Simulation summary

Compound; Space group; Case; Method; Remark; Result; measured
RuAl2; #70; -; PBEsol; doubtful: the gap is so narrow that the bands may be crossed or inverted; calculated band gap 0.08 eV; band gap 0.3 eV (polycrystal, 95% dense, Arrhenius fit of resistivity above 500 K)
SnSb2Se2Te2; #160; two-dimensional (2D) nanosheet, 2 layers; rVV10; -; cleavage energy 0.55 J/m2; -
In4GaSb3As2; Cm; -; PET-OMat-S (machine-learned potential); -; bulk modulus 42 GPa; -
K2NiBr6; #128; -; r2SCAN+rVV10; -; "density 4.08 g/cm³; energy above competing phases 40 meV/atom; cohesive energy 2.83 eV/atom"; -
PtThSe; #129; -; r2SCAN; -; "density 11.94 g/cm³; energy above competing phases 33 meV/atom; cohesive energy 6.36 eV/atom; states at Fermi level 0.35 per eV per atom"; -
(H3O)ZnAsO4; #1; -; r2SCAN; -; calculated least direct gap 4.13 eV; -
CsFeO2; I-42d; -; PBE0; -; "calculated least direct gap 5.66 eV; density 4.94 g/cm³"; -
fluorite-type LaH2; -; -; PBEsol; -; "lowest optical phonon at the zone centre (negative if imaginary) 837.8 cm⁻¹; electron-phonon coupling constant λ 0.197; electrons' mean free path at 300 K 10.53 nm"; -